[r2SCAN+U] Na2CoGaO4 (R-3m): cell volume per atom = 9.7 Å^3/atom
[PET-OMat-S (machine-learned potential)] Ga2AlSb3 (I-4m2): cell volume per atom = 30.1 Å^3/atom
[DFT-PBE] hexagonal ReB2, uniaxial [0001] strain of -0.5%: cell volume per atom = 9.1 Å^3/atom [lab value: unstrained ReB2 (P63/mmc): volume = 9.08 Å³/atom (diffraction)]
[r2SCAN+rVV10] Rb2AgInBr6 (R-3): cell volume per atom = 32.4 Å^3/atom
[DFT-PBE] Na2(OH)I (P21/m): cell volume per atom = 24.4 Å^3/atom
[DFT-r2SCAN] Mn3B (R-3m): cell volume per atom = 18.3 Å^3/atom
[DFT-r2SCAN] YIr2Si2 (I4/mmm): cell volume per atom = 16.4 Å^3/atom [lab value: YIr2Si2 (P4/nmm): volume = 16.12 Å³/atom (293 K, diffraction)]
[DFT-r2SCAN] TaTc2Al (Fm-3m): cell volume per atom = 15.0 Å^3/atom
[DFT-HSE06] BaSiF6 (R-3m): cell volume per atom = 13.3 Å^3/atom [lab value: volume = 13.08 Å³/atom (diffraction)]
[DFT-r2SCAN] K2SrOs2O7 (I4/mmm): cell volume per atom = 13.6 Å^3/atom
[DFT-r2SCAN] BaReF6 (R-3): cell volume per atom = 14.4 Å^3/atom
[DFT-PBEsol] ScGaN2 (R3m): cell volume per atom = 12.8 Å^3/atom
[DFT-PBE] NaGdPb (P63/mmc): cell volume per atom = 28.6 Å^3/atom
[DFT-PBE] Y5Al3 (P63/mcm): cell volume per atom = 27.4 Å^3/atom
[r2SCAN+D4] Bi3AsTe3Se3 (P3m1): cell volume per atom = 31.1 Å^3/atom
[MACE-MPA-0 (machine-learned potential)] α-Sn (Fd-3m), +3% biaxial strain in the (001) plane: cell volume per atom = 36.5 Å^3/atom [lab value: unstrained Sn (Fd-3m): volume = 34.19 Å³/atom (diffraction)]
[DFT-PBE] TlAgI2 (I4/mcm): cell volume per atom = 35.6 Å^3/atom [lab value: volume = 33.30 Å³/atom (diffraction)]
[r2SCAN+rVV10] LaCo3Ni2 (P6/mmm): cell volume per atom = 14.1 Å^3/atom
[DFT-PBEsol] LiYS2 (R-3m): cell volume per atom = 19.6 Å^3/atom
[PET-OMat-S (machine-learned potential)] TiTaNb2 (P4mm): cell volume per atom = 18.0 Å^3/atom
[PET-OMat-S (machine-learned potential)] ordered W0.5Mo0.5 (P4/nmm): cell volume per atom = 16.0 Å^3/atom
[DFT-r2SCAN] Gd3NiSi2 (Pnma): cell volume per atom = 22.4 Å^3/atom [lab value: volume = 22.32 Å³/atom (diffraction)]
[DFT-r2SCAN] Mn3NiZnIn (P3m1): cell volume per atom = 15.1 Å^3/atom
[Tersoff (force field)] 3C-SiC (F-43m): cell volume per atom = 10.4 Å^3/atom [lab value: volume = 10.35 Å³/atom (diffraction)]